DFT results

Calculations on rhombohedral ordered GaAs0.8Sb0.2 (space group R3m) (at 1.5 GPa) with HSE06 yield a calculated band-gap energy of 0.5 eV. With HSE06, we obtain for orthorhombic AlN3Sc2 (space group Immm) (-1% uniaxial strain along [001]) a calculated band-gap energy of 1.6 eV. Calculations on orthorhombic GePb2SSn2Te4 (space group Imm2) with PBEsol yield a calculated band-gap energy of 0.4 eV. With HSE06, we obtain for Cs2Al2O(AsO4)2 (space group P-1) a calculated band-gap energy of 5.9 eV. Calculations on monoclinic AsCa2NZn(100) surface (space group P2_1/m) (12.7 Å film) with PBEsol yield a calculated band-gap energy of 0.5 eV. With revTPSS, we obtain for TiVN2 (space group R-3m) a calculated band-gap energy of 0.0 eV. With r2SCAN+rVV10, we obtain for Ba2PtAs3 (space group Fmmm) a calculated band-gap energy of 0.0 eV. With PBEsol, we obtain for tetragonal BaCu2P2 (space group P4/nmm) (+3% biaxial strain in the (001) plane, other dimensions held) a calculated band-gap energy of 0.0 eV. With optPBE-vdW, we obtain for orthorhombic AgMoPd4 (space group Pmmm) a calculated band-gap energy of 0.0 eV. Calculations on orthorhombic Ca2Cl3Cs2FH2 (space group Fmmm) with DD-r2SCANH yield a calculated band-gap energy of 6.5 eV. With PBE0-1/3, we obtain for monoclinic Al4As3CdSbSe (space group Pm) (+0.75% biaxial strain in the (100) plane) a calculated band-gap energy of 2.8 eV. Calculations on Hg2InF8 (space group C2/m) with r2SCAN+rVV10 yield a calculated band-gap energy of 0.1 eV. With r2SCAN, we obtain for tetragonal AuIn3N4Sr4 (space group I4mm) (-1.5% biaxial strain in the (001) plane) a calculated band-gap energy of 0.0 eV. With HSE06, we obtain for tetragonal Fr3KTe2 (space group P-4m2) a calculated band-gap energy of 2.1 eV. Measurements on LaScO3 (Pnma) find a band gap of 6.0 eV (onset of optical conductivity). With r2SCAN+rVV10, we obtain for orthorhombic lanthanum scandium oxide (space group Pnma) a calculated band-gap energy of 4.5 eV. Calculations on monoclinic Ho2K3PmS6 (space group C2/m) with HSE06 (remark: 4f levels left out) yield a calculated band-gap energy of 3.2 eV. Calculations on cubic ordered Cd0.75Zn0.25F2 (space group Pm-3m) with HSE06 yield a calculated band-gap energy of 5.2 eV. With HSE06, we obtain for orthorhombic AgBaCaIrN (space group Imma) (+0.5% biaxial strain in the (001) plane) a calculated band-gap energy of 0.0 eV. Calculations on monoclinic Ca2N3PSnTi (space group Pm) (-1.2% biaxial strain in the (001) plane) with HSE06 yield a calculated band-gap energy of 0.7 eV. Calculations on tetragonal In2NiPd (space group P4/mmm) with HSE06 yield a calculated band-gap energy of 0.0 eV. With PBEsol, we obtain for monoclinic Cu2GeO4 (space group C2/c) (-1.5% biaxial strain in the (110) plane) (remark: doubtful: it relaxed to a cell whose proportions differ from the given one's by over 8%) a calculated band-gap energy of 0.0 eV. With HSE06, we obtain for orthorhombic CuKSSe2Th (space group Cmcm) a calculated band-gap energy of 2.6 eV. Calculations on monoclinic C2H5F6N2Sb (space group P2_1/c) with r2SCAN+rVV10 yield a calculated band-gap energy of 5.9 eV. With r2SCAN, we obtain for rhombohedral Br6NiSr (space group R-3) a calculated band-gap energy of 0.5 eV.